formula; symmetry; system; functional; remark; result; expt.
hexagonal SrCuAs; P63/mmc, no. 194; Cu antisite on the Sr site (Cu_Sr), growth conditions most conducive to defect formation; r²SCAN with HSE06 band edges; -; "formation energy with Fermi level at valence band top (charge 0) 1.11 eV; formation energy with Fermi level at valence band top (charge -1) 1.12 eV"; -
orthorhombic Ti3Zn2Ga2; Cmmm, no. 65; -; r2SCAN meta-GGA; -; "quadrupole coupling size (Ga) 31.5 MHz; highest NQR line (Ga) 16.1 MHz"; -
NiGa2S4; C2/m; -; HSE12; -; calculated band gap 2.2 eV; NiGa2S4 (trigonal layered, P-3m1): optical gap = 1.5 eV (single crystal, reflectance with Kramers-Kronig analysis)
trigonal ordered Fr2KI0.5Cl2.5; P-3m1, no. 164; under 4 GPa pressure; HSE06 hybrid DFT; -; volume 36 Å³ per atom; -
V(BF4)2; C2/c; -; r²SCAN with spin–orbit coupling; -; "magnetic anisotropy constant 0.011 MJ/m³; magnetic anisotropy energy 0.011 meV per magnetic atom; spin magnetisation 0.23 T"; -
tetragonal MgCrO2; P4/mmm, no. 123; -; SOGGA; not the ground state; calculated band gap 0.0 eV; -
tetragonal Zr3Ge; I-4, no. 82; -; r2SCAN meta-GGA; -; bulk modulus 114 GPa; -
hexagonal Y2Ir3Ga; P63/mmc, no. 194; -; r2SCAN meta-GGA; -; states at Fermi level with spin-orbit coupling 0.51 per eV per atom; -